When Ba2SrS3 (#164) is calculated with rev-vdW-DF2, the bulk modulus B is 46 GPa.
We ran DFT-PBEsol on CoPdNi (#44) ((001) in-plane biaxial strain of -0.8%) and found that its longest Co bond length in the first coordination shell is 2.766 Å and its out-of-plane strain normal to (001) is 0.788 %.
When LaZr2F11 (#72) is calculated with DFT-r2SCAN, the frequency of the highest phonon mode is 644 cm^-1, the highest zone-center longitudinal optical phonon frequency is 643 cm^-1, the mean phonon frequency is 266 cm^-1, the Θ_D from the first moment of the phonon DOS is 511 K, the maximum phonon gap is 74 cm^-1 and the zero-point energy correction is 49.5 meV per atom.
We ran r2SCAN+rVV10 on 1L-SnO supported on Re(10-10) and found that its work of separation without relaxation is 1.821 J/m^2, its interface distance d is 2.38 Å, its contact work function is 4.813 eV and its vacuum level with the sheet relative to that without it is -0.947 eV.
We ran r2SCAN+U on Cu4PtO5 (P2/m) and found that its N(E_F) including spin-orbit coupling is 0.31 per eV per atom.
We ran DFT-r2SCAN on Mg4Sc6HfZr (I4/mmm) (-1% biaxial strain in the (001) plane) and found that its out-of-plane strain normal to (001) is 1.447 %.
When a neutral P vacancy (site 1 of 3) in Al7P3As4 (R3m) (56-atom cell, from the pure elements) is calculated with PET-OMat-S (machine-learned potential), the E_f is 3.84 eV.
When Ba2CdIn7 (#115) is calculated with DFT-PBEsol, the V/N is 28.5 Å³/atom.
We ran DFT-r2SCAN on W6Re2PtC7 (#187) and found that its magnetic moment is 0.00 μ_B/atom.
When substitutional lithium on the calcium site in ordered Sr0.25Ca0.75HfO3 (#6) (1b position, fractional coordinates 0.98, 0.5, 0.91, optimal growth conditions for forming the defect) is calculated with r2SCAN with HSE06 band edges, the defect formation energy with E_F halfway between the VBM and CBM is -0.05 eV.
We ran r2SCAN with HSE06 band edges on a hafnium self-interstitial in Sr2Hf3O8 (#12) and found that its transition level ε(+4/+3) measured from the VBM is 4.11 eV, its transition level ε(+4/+3) measured down from the CBM is 1.85 eV, its transition level ε(+1/0) measured from the VBM is 5.11 eV, its transition level ε(+1/0) measured down from the CBM is 0.84 eV, its transition level ε(0/-1) measured from the VBM is 5.14 eV and its transition level ε(0/-1) measured down from the CBM is 0.81 eV.
We ran r2SCAN+rVV10 on TiSnPt2Se8 (P2/m) and found that its crystallographic density D_x is 7.137 g cm⁻³, its avg. NN distance r_NN is 2.542 Å, its a-axis lattice constant is 6.368 Å, its unit-cell parameter b is 3.715 Å, its c-axis length is 11.69 Å and its β angle of the conventional unit cell is 90.21 deg.
When SrSnBi (#8) is calculated with r2SCAN+rVV10, the real part of the dielectric constant at a wavelength of 633 nm is -1.3 and the Im(ε) at 633 nm is 19.
We ran HSE06+D3 on C6H8N2O2 (P21/c) (-2% biaxial strain in the (010) plane) and found that its a-axis lattice constant is 4.009 Å, its unit-cell parameter b is 8.947 Å, its c-axis length is 8.609 Å, its crystallographic density D_x is 1.546 g cm⁻³, its avg. NN distance r_NN is 1.161 Å and its minimum distance from O to its nearest neighbors is 1.286 Å. Experimentally, C6H8N2O2 (P21/c) has a = 3.997, b = 8.918, c = 8.925 Å (single crystal, 173 K, single-crystal X-ray diffraction, on the paper's own axes).
We ran DFT-r2SCAN on MnRuRhSi (#216) and found that its bulk modulus B is 240 GPa.
When C12H19N3O3 (#4) is calculated with r2SCAN+rVV10, the V/N is 8.6 Å³/atom.
We ran DFT-r2SCAN on Ba6Pt3Au (#11) and found that its ρλ along the worst axis is 65.2 ×10⁻¹⁶ Ω m².
When rutile CoF2 is calculated with r2SCAN+U, the modulus of rigidity (G) is 32 GPa and the Young's modulus (Y) is 89 GPa. In the lab, it shows a shear modulus of 39.2 GPa (single crystal, Voigt-Reuss-Hill average of measured single-crystal constants).
We ran DFT-HSE06 on diffusion of the Y_{Sn}-Vac_{Sn} complex in rutile SnO2 (#136) (charge state -5) (remark: r2SCAN's barrier changed by -0.40 eV from the smaller supercell to the larger, so it may not be converged in the cell's size; The guest and the vacancy have formal charges of one sign, so they may repel, and be kept together only by the definition) and found that its 3D migration barrier is 2.43 eV and its energy at the top of the highest solute-atom jump is 2.06 eV.
When Ca2MnPuO6 (#148) is calculated with DFT-HSE06, the calculated E_g is 2.37 eV.
When LaMnFeGe2 (#119) is calculated with MS1 (remark: doubtful: it includes the strain energy of another functional's geometry), the E_f is -0.52 eV atom⁻¹.
We ran DFT-HSE06 on LaPdZn2Al (#44) and found that its lowest zone-center optical phonon frequency (negative if imaginary) is 74.23 cm^-1.
When Pt3TiTeSe7 (#8) ((001) in-plane biaxial strain of -0.8%) is calculated with rev-vdW-DF2, the average DOS within approximately ±0.4 eV of the Fermi level is 0.314 states/eV per atom, the strain energy is 0.746 meV per atom and the average in-plane stress (tensile positive) is -0.617 GPa.
We ran DFT-r2SCAN on substitutional lutetium on the vanadium site (site 3 of 3) in V5S8 (#12) (sublattice concentration 1/10) and found that its average DOS within approximately ±0.4 eV of the Fermi level is 0.405 states/eV per atom, its spin polarization ratio near the Fermi energy is 95.83 %, its total magnetization of the cell is 16 Bohr magnetons and its maximum atom-resolved spin moment is 1.984 Bohr magnetons.